LaPtZn2 (space group Cmcm) | r²SCAN | number of 5d electrons per lanthanum atom in filled states: 2.6 | barycentre of the filled part of the La 5d band referenced to the Fermi energy: -2.70 eV | number of 4f electrons per lanthanum atom in filled states: 0.2 | barycentre of the filled part of the La 4f band referenced to the Fermi energy: -1.96 eV | number of 5d electrons per platinum atom in filled states: 9.1 | barycentre of the filled part of the Pt 5d band referenced to the Fermi energy: -3.56 eV
Lu (space group P63/mmc) | AM05 | C33: 101 GPa | C44: 33.6 GPa | C66: 34.5 GPa; vs observed: C33 80.86 GPa (hcp, single crystal, 300 K), C44 26.8 GPa (295 K, measured values compiled by Hearmon), C66 29.12 GPa (hcp, single crystal, 77.2 K)
Cu1 Se4 Ti2 (space group C2/m) | HSE | calculated energy band gap: 0.00 eV
Ga1 Sr2 Zn1 (space group P21/m) | r²SCAN | imaginary part of the dielectric constant due to interband transitions at 0.5 eV: 64 | imaginary part of the dielectric constant due to interband transitions at 0.75 eV: 37 | imaginary part of the dielectric constant due to interband transitions at 1 eV: 22 | imaginary part of the dielectric constant due to interband transitions at 1.25 eV: 22 | imaginary part of the dielectric constant due to interband transitions at 1.5 eV: 17 | imaginary part of the dielectric constant due to interband transitions at 2 eV: 9.5